Calculated properties

[r2SCAN+rVV10] K2Ca(SeO3)2 (R-3m): D_calc = 3.46 g/cm^3, signed distance to the hull of all other phases (positive above) = -6 meV/atom, cohesive energy E_c = 4.27 eV/atom
[r2SCAN] SrPdO(AsO4) (C2/c) (remark: has imaginary modes; may be too low, without LO-TO splitting): maximum phonon frequency = 837 cm⁻¹
[r2SCAN] ZrTiTe4 (P2/m), Y substituting for Zr, 1 in 4: average DOS within approximately ±0.4 eV of the Fermi level = 0.287 states/eV per atom
[TPSSh] MgZn3Se3Te (Pmm2): calculated energy gap = 2.08 eV
[MACE-MPA-0 (machine-learned potential)] Na6OTe2 (P-3m1): elastic stiffness constant C44 = 18.11 GPa, polycrystalline Poisson's ratio ν (Hill average) = 0.238, v_L (polycrystal) = 3.904 km/s, S-wave velocity of the polycrystalline material = 2.288 km/s, Debye temperature from elastic wave velocities = 263.2 K
[r2SCAN] ScGe (I4_1/amd): phonon energy at which the cumulative resistivity at 77 K reaches 50% of its total = 17 meV
[HSE06] RbKLiP (P2_1/m): average volume per atom = 30.1 Å³/atom
[r2SCAN] Mn3Co (I4/mmm): L* = 79
[PBEsol] Al4P2AsSb (P-42m): elastic stiffness constant C13 = 54.91 GPa, elastic stiffness constant C33 = 107.7 GPa, elastic stiffness constant C44 = 49.41 GPa, polycrystalline Poisson's ratio ν (Hill average) = 0.274, H_V (empirical estimate) = 5.835 GPa, v_L (polycrystal) = 6.141 km/s
[PBEsol+U] GaVO4 (I-4): lowest zone-center optical phonon frequency (negative if imaginary) = 95.77 cm⁻¹
[PET-OMat-S (machine-learned potential)] Zn7S4Te3 (R3m): bulk modulus B = 53 GPa
[r2SCAN] SrZn2Sn2 (P4/nmm): average volume per atom = 24.4 Å³/atom
[r2SCAN with spin–orbit coupling] CdAl4P4Se (R3m), CB electrons: thermopower S with 1e+18 carriers/cm³ at 300 K = -475 uV/K, thermopower S with 1e+19 carriers/cm³ at 300 K = -280 uV/K, thermopower S with 1e+20 carriers/cm³ at 300 K = -113 uV/K, thermopower S with 1e+21 carriers/cm³ at 300 K = -21 uV/K
[r2SCAN with HSE06 band edges] Ag2MgSiSe3S (Cm), fluorine atom occupying a sulfur lattice site, at the allowed chemical potentials that minimize its formation energy: formation energy at the VBM for charge state +1 = 0.75 eV, formation energy at the VBM for charge state -1 = 3.12 eV
[HSE06] wurtzite ZnO, uniaxial strain ε = +1% along [11-20]: average volume per atom = 12.0 Å³/atom [measured: unstrained ZnO (P63mc): volume 11.90 Å³/atom (298 K, diffraction)]
[DD-RSH-CAM] Cu2CdGeSe4 (Pmn21), Cu vacancy: ε(0/-) − E_v = 0.05 eV, E_c − ε(0/-) = 1.29 eV
[r2SCAN] Sc3Cu2Zn3 (P-62m): average Bader volume per Sc atom = 11.6 Å^3, average Bader volume per Cu atom = 19.8 Å^3, average Bader volume per Zn atom = 20.9 Å^3
[PET-OMAD-S (machine-learned potential)] CdCN2 (R-3m): average volume per atom = 13.1 Å³/atom [measured: volume 13.10 Å³/atom (diffraction)]
[HSE06] (40-1) SnTe2S6 surface (C2/m), terminated by S over Te, from the bulk band edges: surface electron affinity (EA) = 4.79 eV
[r2SCAN] Pd3P2S8 (P-3m1): per-axis u_rms of P at T = 0 K = 4.9 pm, per-axis u_rms of P at T = 300 K = 11.7 pm, per-axis u_rms of S at T = 0 K = 5.6 pm, per-axis u_rms of S at T = 300 K = 13.1 pm, per-axis u_rms of Pd at T = 0 K = 4.1 pm, per-axis u_rms of Pd at T = 300 K = 11.3 pm
[r2SCAN+rVV10] film of body-centered tetragonal In(001) on Ruddlesden-Popper Ba2ZrS4(001): shortest nearest-neighbour distance across the interface = 2.71 Å, interfacial dipole = 0.856 eV
[r2SCAN] Zn2SnS4 (I-42m), at 600 K: lattice thermal conductivity along the a axis = 3.8 W m⁻¹ K⁻¹, lattice thermal conductivity along the b axis = 3.8 W m⁻¹ K⁻¹, lattice thermal conductivity along the c axis = 5.9 W m⁻¹ K⁻¹
[r2SCAN] CrCo2Pt9 (P4/mmm): DOS at the Fermi level (SOC included) = 1.11 per eV per atom, cohesive energy E_c including the spin-orbit interaction = 5.10 eV/atom
[r2SCAN] Ca4Pt3Ge (Pmm2): E_form = -0.90 eV/atom